r2SCAN predicts that RbGeON (Pca21) has an energy above the hull (EAH) of 0.0 meV per atom, an atomisation energy per atom of 4.19 eV atom⁻¹ and a theoretical density of 4.82 g/cm³. r2SCAN+rVV10 predicts that GaGeI3 (Cmcm) has a Bader volume averaged over Ga sites of 24.2 Å3, a Bader volume averaged over Ge sites of 19.2 Å3 and a Bader volume averaged over I sites of 41.6 Å3. r2SCAN gives TaMoAs$_4$ (Cm) a shortest As–As bond length of 2.47 Å, a nearest-neighbour Mo–As distance of 2.59 Å and a nearest-neighbour Ta–As distance of 2.65 Å. r2SCAN predicts that Pd$_5$Al$_6$ (P$\bar{3}$m1) has a shear elastic modulus of 58 GPa and an elastic modulus (E) of 153 GPa. r2SCAN+rVV10 gives Na4Sb3AsSe8 (R-3m) a principal component of the electric field gradient at the antimony site of 1.43 ×10²¹ V/m², a η$_Q$(Sb) of 0.66, a Sb quadrupolar coupling magnitude of 18.7 MHz, a highest nuclear quadrupole resonance frequency of antimony of 5.24 MHz, a principal component of the electric field gradient at the arsenic site of 0.51 ×10²¹ V/m² and a η$_Q$(As) of 0.00. G₀W₀@r2SCAN gives AuSbP$_2$F$_{12}$ (Cmce) (start: r²SCAN) a minimum direct G0W0 band gap (r2SCAN starting point) of 7.84 eV and a r2SCAN-based G0W0 direct–fundamental gap difference of 0.00 eV. r2SCAN gives Na5LuMo4O16 (I41/a) a principal component of the electric field gradient at the lutetium site of -4.58 ×10²¹ V/m², a η$_Q$(Lu) of 0.00, a Lu quadrupolar coupling magnitude of 387 MHz, a highest nuclear quadrupole resonance frequency of lutetium of 82.9 MHz, a principal component of the electric field gradient at the molybdenum site of -7.50 ×10²¹ V/m² and a η$_Q$(Mo) of 0.15. r2SCAN predicts that Zr$_3$TaAl$_2$C$_2$ (P3m1) has an atomic volume of 16 Å³ per atom. r2SCAN predicts that Na$_2$ZnGeO$_4$ (Pc) has a peak center of the strongest Raman line of 766 cm-1, a percent area of the most intense Raman band of 42, an absolute Raman scattering efficiency of the strongest line of 63 ×10⁻⁹ per cm per sr, a spectrally integrated Raman efficiency (all bands) of 150 ×10⁻⁹ per cm per sr and an average high-frequency dielectric constant ε$_∞$ of 2.88. r2SCAN+rVV10 with HSE06 band edges gives Vac$_{\mathrm{S}}$ in Tl$_3$SbS$_3$ (R3m) (remark: further charges may be stable) a N$_{unpaired}$ (q = +2) of 0.00, a N$_{unpaired}$ (q = +1) of 1 and a N$_{unpaired}$ (q = 0) of 0.00. r2SCAN predicts that nickel monosilicide in contact with InAlAs$_2$(110) has an areal energy density of the interface of 1.11 J m-2. r2SCAN gives HgGaPaO$_5$ (C2/c) a hole effective mass at 5° from [10$\bar{1}$] of 0.88 m_e, a m$_h$* along b of 8.3 m_e and a hole effective mass at 6° from [101] of 19 m_e. r2SCAN predicts that Ti$_8$Ga$_4$C$_3$N (P$\bar{3}$m1) has an unscreened Drude ħω_p of 3.42 eV, a lowest unscreened intraband plasma energy over electric-field directions of 1.68 eV, a lowest volume plasmon energy E$_p$ of 16.22 eV, a solar-weighted absorptance of an optically thick sample of 47 %, a luminous transmittance of a 10 nm thick film of 21 % and a width of the photon-energy range with hyperbolic dispersion of 0.00 eV. r2SCAN gives K2Tl2OsO6 (C2/m) an energy above the hull (EAH) of 36 meV per atom, an atomisation energy per atom of 4.06 eV atom⁻¹, a theoretical density of 6.26 g/cm³ and a formation energy E$_f$ calculated with spin–orbit coupling (SOC) of -1.216 eV atom⁻¹. r2SCAN gives La2PtCuAu (P21/m) an unscreened Drude ħω_p of 3.04 eV, a lowest unscreened intraband plasma energy over electric-field directions of 2.57 eV, a lowest volume plasmon energy E$_p$ of 11.99 eV, a negative of the ratio of the real to the imaginary part of the permittivity at 633 nm of 0.20, a solar-weighted absorptance of an optically thick sample of 42 % and a luminous transmittance of a 10 nm thick film of 34 %. r2SCAN predicts that WPd$_6$Au (P4/mmm) has a η$_Q$(W) of 0.00. HSE06 gives CaEuV2O6 (Pmn21) a computed energy band gap of 0.0 eV. r2SCAN + SOC predicts that electrons in Ag2MgSiS4 (I-4) has a largest ratio of power factor to scattering time at 300 K of 2.0 ×10¹⁰ W/(m K² s), a largest ratio of power factor to scattering time at 600 K of 5.6 ×10¹⁰ W/(m K² s) and a largest ratio of power factor to scattering time at 900 K of 9.9 ×10¹⁰ W/(m K² s). r2SCAN+rVV10 gives Cs$_3$Tl$_2$I$_2$Br$_5$ (I4/mmm) an average Cs Bader charge of 0.86 e, an average Tl Bader charge of 0.84 e, an average I Bader charge of -0.63 e and an average Br Bader charge of -0.60 e. QSGW with the vertex predicts that PbTi$_2$O$_6$ (C2/m) has a QP energy gap at the vertex-corrected QSGW level of 3.26 eV and a smallest direct gap in vertex-corrected quasiparticle self-consistent GW of 3.61 eV. PBEsol predicts that aluminum monotelluride (Fm$\bar{3}$m) (uniaxial strain ε = -0.75% along [001]) has an atomic volume of 24 Å³ per atom. RPA gives rock-salt strontium telluride (geometry optimized at the r²SCAN+rVV10 level) a bulk modulus B of 37 GPa. Experimentally, it has a bulk modulus of 39.5 GPa (powder). HSE06 gives CaMn(SO$_4$)$_2$ (C2/m) a magnitude of the largest Mn magnetic moment within atomic spheres of 4.25 μ_B. r2SCAN predicts that Ti3TaN4 (Pm-3m) has an average Ti vibrational frequency ω$_{av}$ of 222 cm-1, an average Ta vibrational frequency ω$_{av}$ of 129 cm-1 and an average N vibrational frequency ω$_{av}$ of 526 cm-1. r2SCAN gives Sr$_3$In$_3$Sn$_2$ (Cmcm) a strontium 4d density of states at the Fermi energy per eV per strontium atom of 0.48, an indium 5s density of states at the Fermi energy per eV per indium atom of 0.098, an indium 5p density of states at the Fermi energy per eV per indium atom of 0.40, a tin 5s density of states at the Fermi energy per eV per tin atom of 0.081 and a tin 5p density of states at the Fermi energy per eV per tin atom of 0.32. PET-OMAD-S+D3(BJ) (machine-learned potential) gives ZrSe$_5$ (Cmcm) (-2.4% axial strain along [001] at fixed cross-section) (remark: without LO-TO splitting) a highest Γ-point phonon frequency of 301 cm-1. r2SCAN predicts that V$_2$Rh$_3$Ir$_3$ (Amm2) has a ρλ along the worst axis of 12.5 ×10⁻¹⁶ Ω m². r2SCAN+DMFT at 600 K gives BiOsO$_4$ (Cmcm) (double counting: following, kelvin: 600) a relative DMFT spectral weight of the magnetic ions at the poorer gap edge (taken as 0 for no gap or a gap set by a wide band) of 0.00 %. LDA gives Sn$_7$Ge$_3$PbSi (P3m1) an atomic volume of 30 Å³ per atom. r2SCAN+rVV10 predicts that the (010) surface of RbPrCdSe3 (Cmcm) has a specific surface energy of 0.3 J m-2. r2SCAN gives Zn$_2$GeSiN$_4$ (P2$_1$) a κ$_{lat}$ along the a axis at 300 K from the phonon Boltzmann equation in r2SCAN of 43.90 W m⁻¹ K⁻¹, a κ$_{ph}$(300 K) parallel to b from the Peierls–Boltzmann equation at the r²SCAN level of 53.07 W m⁻¹ K⁻¹, a phonon thermal conductivity along the c axis at 300 K from r2SCAN Boltzmann transport calculations of 46.09 W m⁻¹ K⁻¹, a phonon mean-free-path at a normalised accumulated thermal conductivity of 0.5 at 300 K (Peierls–Boltzmann equation, r²SCAN) of 524.3 nm, a direction-averaged phonon thermal conductivity of the isotopically pure crystal at 300 K from the Boltzmann transport equation with r2SCAN of 50.28 W m⁻¹ K⁻¹ and a τ$_{4ph}$⁻¹/τ$_{tot}$⁻¹ for heat-carrying modes (r2SCAN-BTE, T = 300 K) of 3.5 %. HSE06 predicts that Zn$_{\mathrm{Cr}}$ (4-fold site) in CuCr$_5$Se$_8$ (I$\bar{4}$m2) (1-in-10 replacement) has a ΔE$_{sub}$ of -0.2 eV.